Computed values

LaSc3(BO3)4 in C2/c by r2SCAN meta-GGA => calculated least direct gap slope with log volume -5.46 eV, hydrostatic bulk modulus 146 GPa
NbW4Mo in C2/m by HISS => lowest optical phonon at the zone centre (negative if imaginary) 163.6 cm⁻¹
DyCdInCl6 in P-31c by r2SCAN+rVV10 => field gradient Vzz (Cl) -5.51 ×10²¹ V/m², field gradient's asymmetry (Cl) 0.65, quadrupole coupling size (Cl) 10.9 MHz, highest NQR line (Cl) 5.82 MHz
scandium orthoaluminate (ScAlO3) in P2_1/m, (010)-oriented surface, 6.5 Å thick film by HSE06 hybrid DFT => mean distance to the nearest neighbour 1.807 Å, distance between the film's outermost nuclei 5.016 Å, shortest distance between two atoms 1.683 Å
CaRhF6 in C2/m by r2SCAN meta-GGA => energy above hull 7 meV/atom, cohesive energy 4.26 eV/atom, density 3.31 g/cm³
Zr9Re4P in P63/mmc by r2SCAN meta-GGA => ratio of the second-greatest to the greatest of the three principal plasma energies 0.70, share of sunlight that a flat surface absorbs 43 %, transmittance of daylight through a film 10 nm thick 18 %, plasmonic quality −ε1/ε2 at 633 nm 0.00, reflectance at 633 nm 54 %, contrast of the reflectance between polarisations at 633 nm 4 points
GaTaO4 in C2/m, holes by r2SCAN+SOC => Seebeck coefficient at 300 K (doping 1e+18 per cm³) 753 μV/K, Seebeck coefficient at 300 K (doping 1e+19 per cm³) 554 μV/K, Seebeck coefficient at 300 K (doping 1e+20 per cm³) 356 μV/K, Seebeck coefficient at 300 K (doping 1e+21 per cm³) 161 μV/K
calcium lanthanum molybdenum oxide (Ca2LaMoO6) in P2_1/c by r2SCAN+U => energy above hull 85 meV/atom, density 4.95 g/cm³
Na2CdSnS4 in I-4 by r2SCAN meta-GGA => bulk modulus 30 GPa
Ge9O3N10 in P2_1/m by HSE06 hybrid DFT => calculated least direct gap 3.62 eV
LaCuZnAs2 in P3m1 by r2SCAN meta-GGA (remark: signs depend on the cell's orientation) => piezoelectric stress coefficient (e15) 0.48 C/m², piezoelectric stress coefficient (e22) -0.09 C/m², piezoelectric stress coefficient (e31) -0.16 C/m², piezoelectric stress coefficient (e33) 0.03 C/m²
vanadium boride (V3B2) in P4/mbm by r2SCAN meta-GGA => mean on site force constant (V) 298 N/m, mean on site force constant (B) 230 N/m
CaMg2Hf9N3 in P-3m1 by r2SCAN meta-GGA => volume 18.1 Å³ per atom
lithium calcium arsenide (LiCaAs) in P-6m2 by PET-MAD-S 1.6 (machine-learned potential) => bulk modulus 45 GPa
platinum bismuth antimonide (PtBiSb) in P2_13, (001)-oriented surface, 9.9 Å thick film by GGA-PBEsol => density of states within about 0.2 eV of the Fermi level 0.410 states/eV per atom
amorphous Si91Mg9 oxynitride with 14% N by r2SCAN with HSE06's shift (remark: a learned potential made the glass) => calculated Tauc gap 5.989 eV, refractive index at 633 nm 1.544
intermetallic PtAl4 in R-3m by GGA-PBEsol => lowest optical phonon at the zone centre (negative if imaginary) 85.19 cm⁻¹
Ga3AlN4 in Pm by r2SCAN meta-GGA => largest Pockels coefficient 0.86 pm/V, largest n3r 10.0 pm/V, largest n3r over the permittivity along the field 1.00 pm/V
lanthanum monoxide (LaO) in P6_3/m by r2SCAN+rVV10 => colour CIELAB (L*) 71, colour CIELAB (a*) -3, colour CIELAB (b*) 24, colour CIELAB (C*) 24
scandium gold silicide (ScAuSi) in P-62m by r2SCAN meta-GGA => states at the Fermi level 0.22 per eV per atom
ZnSnAsP in I2_12_12_1 by r2SCAN+SOC (remark: The undoped crystal's own electrons and holes change the coefficient by 10 μV/K or more up to 10¹⁸ per cm³ at 900 K, and the second set's often at heavier doping and lower temperature too. Those values hang on the gap, and on giving electrons and holes the same relaxation time. r2SCAN usually makes a gap too narrow. HSE06 gives these bands a gap of 1.13 eV) => undoped conductivity over relaxation time (600 K) 0.0032 ×10¹⁸ per Ω m s, undoped conductivity over relaxation time (900 K) 0.059 ×10¹⁸ per Ω m s
gadolinium phosphide (GdP5) in P2_1/m by r2SCAN meta-GGA => volume 20.7 Å³ per atom; vs experimental value: volume = 20.33 Å³/atom (diffraction)
ordered Mg0.5Hg0.5O in R-3m, at T = 300 K by r2SCAN meta-GGA => frequency below which heat is carried in 100 nm grains (50%) 110 cm-1, frequency below which heat is carried in 100 nm grains (90%) 270 cm-1
intermetallic Mn3WV8 in P-4m2 by r2SCAN meta-GGA (remark: doubtful) => density 7.556 g/cm³, mean distance to the nearest neighbour 2.579 Å, lattice constant a 4.891 Å, lattice constant c 6.948 Å, mean distance from W to its 16 nearest neighbours 2.903 Å, mean distance from Mn to its 16 nearest neighbours 2.904 Å